Computed values

Q: What does r²SCAN give for PrNi2P2 (space group I4/mmm)?
A: The elastic modulus c11 is 267 GPa, the elastic modulus c12 is 72.0 GPa, the elastic modulus c13 is 87.9 GPa, the elastic modulus c33 is 166 GPa, the elastic modulus c44 is 109 GPa and the elastic modulus c66 is 69.7 GPa.

Q: What does r²SCAN+rVV10 give for Mn(C4H4N8)(OH)2·4H2O (space group P-1)?
A: The volume is 9 Å3/atom.
Experimentally, it has a volume of 9.39 Å³/atom (293 K, diffraction).

Q: What does r²SCAN give for Cr2Ru5Rh5 (space group Pmmm) (1 + 1 superlattice)?
A: The crystal density is 11.69 g/cm^3, the mean nearest-neighbour distance is 2.609 Å, the a is 3.766 Å, the cell length b is 3.802 Å, the unit-cell edge length c is 11.15 Å and the mean Rh–neighbor distance (12 nearest neighbors) is 2.672 Å.

Q: What does r²SCAN give for ScAu3Zn2 (space group P-3m1)?
A: The width of the hyperbolic region is 0.00 eV and the average interband dielectric loss factor ε″ over the 800–2500 nm band is 54.

Q: What does r²SCAN give for Cs2PdTeO6 (space group P-3m1)?
A: The volume is 19 Å3/atom.

Task: estimate the r²SCAN+rVV10 result for SiC0.351 glass (density 2.414 g/cm³) (remark: a learned potential made the glass).
Answer: Cahill-Pohl minimum thermal conductivity at room temperature 1.2 W/m·K, high-temperature k_min from the Cahill model 1.6 W/m·K, longitudinal elastic wave speed 8.37 km/s and S-wave velocity 5.21 km/s

Q: What does r²SCAN+rVV10 give for C4H12F6N2Si (space group C2/c)?
A: The pressure coefficient of the band gap dE_g/dP is 207 meV/GPa, the theoretical ∂E_g/∂(ln V) is -3.44 eV, the theoretical volume deformation potential of the minimum direct band gap is -3.57 eV and the inverse volume compressibility is 16.6 GPa.

Q: What does GGA-PBEsol give for FeCoSi (10-10) (space group P-62m) (slab thickness = 20.3 Å)?
A: The theoretical E_gap is 0.0 eV.

Q: What does r²SCAN with HSE06 band edges give for Ni2Ga3 on Si(110) (remark: this method failed its lab check)?
A: The n-type Schottky barrier is 0.58 eV and the p-type Schottky barrier is 0.54 eV.

Q: What does r²SCAN+U give for LaNbVO6 (space group C2)?
A: The pressure coefficient of the band gap dE_g/dP is -6.3 meV/GPa, the theoretical ∂E_g/∂(ln V) is 0.89 eV, the theoretical volume deformation potential of the minimum direct band gap is 0.67 eV, the logarithmic derivative of the magnetic moment with respect to volume is 0.32 and the inverse volume compressibility is 140 GPa.

Task: estimate the r²SCAN with HSE06's shift result for amorphous Zn75In25 oxide (remark: a learned potential made the glass).
Answer: n(633 nm) 2.148

Task: estimate the r²SCAN result for ordered Si0.125Ge0.875 (space group P-4m2).
Answer: a 3.991 Å, unit-cell edge length c 11.27 Å, crystal density 4.965 g/cm^3, mean nearest-neighbour distance 2.437 Å, distance from germanium to the closest atom in its first coordination shell 2.416 Å and maximum distance from Ge to its first-shell neighbors 2.454 Å